First-principles data

| formula | symmetry | theory | C_V at 50 K [J/(mol K)] | C_V at 100 K [J/(mol K)] | C_V at 200 K [J/(mol K)] | C_V at 298 K [J/(mol K)] | C_V at 600 K [J/(mol K)] | C_V at 1000 K [J/(mol K)] | lab value |
|---|---|---|---|---|---|---|---|---|---|
| luzonite-type In0.25Ga0.75P | P-43m, no. 215 | r²SCAN | 10.6 | 23.2 | 38.2 | 43.8 | 48.2 | 49.2 | - |
| K2PdBrCl3 | Amm2, no. 38 | r2SCAN+rVV10 | 70.0 | 123.2 | 156.8 | 165.9 | 172.2 | 173.6 | - |
| MnCrSb2O8 | Cmmm, no. 65 | r2SCAN+U | 18 | 71 | 162 | 215 | 272 | 289 | - |
| Ni2SiO4 | Fd-3m | r2SCAN+U | 7.7 | 36.4 | 89.6 | 120.4 | 156.8 | 167.3 | heat capacity 120.8 J/(mol K) (298.15 K, evaluated compilation) |
| Ca2N2F | C2/c, no. 15 | r²SCAN | 13.0 | 43.5 | 83.5 | 100.0 | 116.5 | 121.5 | - |
| K2NiF6 | Fm-3m, no. 225 | r2SCAN+U | 51.3 | 101.7 | 158.4 | 185.4 | 212.4 | 219.6 | - |
| YBiS3 | P2_1/m, no. 11 | r2SCAN+rVV10 | 36.0 | 75.0 | 107.0 | 116.0 | 122.5 | 124.0 | - |
| La4Co3MnO12 | P-1, no. 2 | r2SCAN+U | 64 | 174 | 332 | 406 | 472 | 488 | - |
| Ca(N3)2 | Fddd, no. 70 | r²SCAN | 21.0 | 60.9 | 98.7 | 116.2 | 142.8 | 158.2 | - |
| FeAuO4 | I4_1md, no. 109 | r2SCAN+U | 13.8 | 43.8 | 87.0 | 111.6 | 138.0 | 145.2 | - |
| WPt2 | Immm | r²SCAN | 26.7 | 55.2 | 69.0 | 72.0 | 74.1 | 74.7 | - |
| MnTiF6·6H2O | R-3, no. 148 | r2SCAN+U+rVV10 | 88 | 179 | 309 | 387 | 481 | 533 | - |